Calculated properties

LaIr (Pnma) was studied in DFT-r2SCAN, where its volume equals 24.0 Å³/atom.
BaLiCuO₂ (P4̄m2) ((2,2) superlattice) was studied in DFT-HSE06, where its volume equals 16.3 Å³/atom.
Sc₆NS₂ (P2₁/c) was studied in DFT-r2SCAN, where its volume equals 18.0 Å³/atom.
Within r²SCAN+U, HBO₂ (R3̄m) is found to have a volume of 5.5 Å³/atom. In the lab, HBO2 (P21/c) shows a volume of 8.88 Å³/atom (diffraction).
ZrRh₂Ga (I4/mmm) was studied in mBEEF, where its volume equals 15.3 Å³/atom.
spinel MgCo₂O₄ was studied in r²SCAN+U, where its volume equals 9.4 Å³/atom.
W3Mo3Ni2 (P4mm) was studied in r²SCAN+rVV10, where its volume equals 14.3 Å³/atom.
Al₃Ga₃N₃P₂As (Pm) ((1,1) superlattice) was studied in DFT-r2SCAN, where its volume equals 15.3 Å³/atom.
Within DFT-r2SCAN, Mn₄Al₁₁ (P1̄) is found to have a volume of 14.2 Å³/atom. In experiments on it, the volume is 14.45 Å³/atom (diffraction).
Y4Zn2O (C2/m) was studied in DFT-r2SCAN, where its volume equals 21.8 Å³/atom.
CsLaSe2 (R-3m) was studied in vdW-DF-C09, where its volume equals 34.9 Å³/atom.
Within DFT-r2SCAN, ordered Ga₀.₂Al₀.₈N (Cmc2₁) is found to have a volume of 10.6 Å³/atom.